DFT-r2SCAN run on CrMnP2 in Pmc21 finished: Cr 3d electron count per atom (filled states) = 5.1, occupied Cr 3d band center relative to the Fermi level = -2.62 eV, Mn 3d electron count per atom (filled states) = 5.7, occupied Mn 3d band center relative to the Fermi level = -3.08 eV, P 3p electron count per atom (filled states) = 3.8, occupied P 3p band center relative to the Fermi level = -4.13 eV
DFT-HSE06 run on epidote (Ca2FeAl2Si3O13H) finished: calculated band gap = 3.8 eV
DFT-HSE06 run on Ba2SnVO6 in I4/mmm finished: largest magnitude of the magnetisation integrated over one V-centred atomic sphere = 0.79 Bohr magnetons
r²SCAN+rVV10 run on rock-salt RbBr in Fm-3m finished: mean atomic volume = 40 Å^3/atom; vs observed: volume = 40.65 Å³/atom (diffraction)
r²SCAN+rVV10 with HSE06 band edges run on wurtzite CdS in P63mc, interstitial H, in the growth that favours it most finished: defect formation energy at mid-gap = 1.34 eV
DFT-PBEsol run on AuZn4Ga in P4/mmm, (110) surface, 9.7 Å film (remark: doubtful) finished: mean density of states in a window of roughly ±0.2 eV centred on EF = 0.273 states/eV per atom
HSEsol run on Ge5Si3 in R3m, -1.2% uniaxial strain along [11-20] finished: lowest ω_opt(Γ) (< 0 if imaginary) = 62.20 cm⁻¹
MACE-MPA-0 (machine-learned potential) run on Ag3Ti in P63/mmc finished: mean atomic volume = 18 Å^3/atom
r²SCANh run on ordered K0.25Li0.75LuSiO4 in P1 finished: total magnetic moment per atom = 0.0 μ_B/atom
r²SCAN+rVV10 run on RbUTaS6 in P312 finished: energy above the convex hull = 97 meV/atom, cohesive energy (E_coh) = 5.00 eV/atom, crystallographic density Dx = 4.37 g/cm3, formation energy with SOC = -1.282 eV/atom
r²SCAN+rVV10 run on Sn4SiTe6 in Cc finished: electron mass 2° off the ab-plane normal = 0.74 m₀, electron effective mass in a direction tilted 2 degrees from the a axis = 1.1 m₀, me* along b = 1.5 m₀
DFT-HSE06 run on CsIrHBr6 in P1 finished: largest magnitude of the magnetisation integrated over one Ir-centred atomic sphere = 0.53 Bohr magnetons
DFT-r2SCAN run on Mo3N2 in R-3c finished: ρph(300 K) in the ab plane = 41.87 μΩ·cm, ρph(300 K) along c = 66.20 μΩ·cm, electron-phonon coupling constant λ = 0.889, electronic mean free path at T = 300 K = 2.528 nm
DFT-HSE06 run on ADP (ammonium dihydrogen phosphate) in I-42d finished: calculated band gap = 7.5 eV; vs observed: optical gap = 6.8 eV (approximate one-photon absorption edge)
r²SCAN with HSE06 band edges run on pyrite-type platinum pernitride, S replacing N (S_{N}), at the chemical potentials of the host's decomposition phases (remark: further charges may be stable) finished: formation energy (charge +1, Fermi level at VBM) = 0.92 eV, formation energy (charge 0, Fermi level at VBM) = 3.25 eV
r²SCAN+rVV10 run on 2D heterostructure PtSeS/WSSe finished: areal binding energy = 16.45 meV/Å^2, interface spacing = 3.434 angstrom, dipole-induced potential step at the interface = 0.161 eV
DFT-r2SCAN run on Cr3ScMg2S8 in R-3m, at T = 600 K finished: phononic part of the thermal conductivity for heat flow along the crystallographic a axis = 7.0 W/(m·K), b-axis lattice thermal conductivity = 7.0 W/(m·K), c-axis lattice thermal conductivity = 7.0 W/(m·K)
DFT-r2SCAN run on Ga3GdO6 in R3 finished: lowest ω_opt(Γ) (< 0 if imaginary) = 125.9 cm⁻¹
DFT-r2SCAN run on Fe8TaZrHf2 in P3m1 finished: spontaneous magnetization = 1.03 T, spin polarization at EF = 16 %
HSE06 + SOC run on calcium tetrafluoroborate (Ca(BF4)2) in C2/m, p-type carriers (remark: The holes are so heavy that they may hop rather than move in bands, which the calculation assumes) finished: Seebeck coefficient at 900 K and a carrier concentration of 1e+18 cm⁻³ = 911 uV/K, Seebeck coefficient at 900 K and a carrier concentration of 1e+19 cm⁻³ = 713 uV/K, Seebeck coefficient at 900 K and a carrier concentration of 1e+20 cm⁻³ = 514 uV/K, Seebeck coefficient at 900 K and a carrier concentration of 1e+21 cm⁻³ = 316 uV/K
DFT-r2SCAN run on SnAlZr6 in P-6m2 finished: Zr 4d partial density of states at the Fermi level per eV per Zr atom = 0.63, Al 3p partial density of states at the Fermi level per eV per Al atom = 0.29, Sn 5s partial density of states at the Fermi level per eV per Sn atom = 0.031, Sn 5p partial density of states at the Fermi level per eV per Sn atom = 0.25
DFT-r2SCAN run on Ca3C3Se in P-6m2 finished: highest polar LO phonon frequency = 1778 cm⁻¹
DFT-r2SCAN run on TaMn4Au in F-43m (remark: doubtful) finished: isotropic aggregate VP = 4.621 km/s, polycrystalline transverse sound velocity = 2.744 km/s, elastic Debye temperature θD = 364.5 K
DFT (LDA) run on Ba2BiO6 in Fm-3m (remark: doubtful: it includes the strain energy of another functional's geometry) finished: formation energy = -1.5 eV/atom